Simulation summary

| Crystal | Space group | experiment | Functional | Volume [Å³ per atom] |
|---|---|---|---|---|
| ZnNi2Ga | Fm-3m | - | N12 | 11.7 |
| Pt2SSe | P-4m2 | - | PBEsol | 19.8 |
| AgMgPdF6 | C2/c | - | r²SCAN | 13.9 |
| hexagonal close-packed Sn | - | Sn (I41/amd): volume 27.05 Å³/atom (diffraction) | MS0 | 26.2 |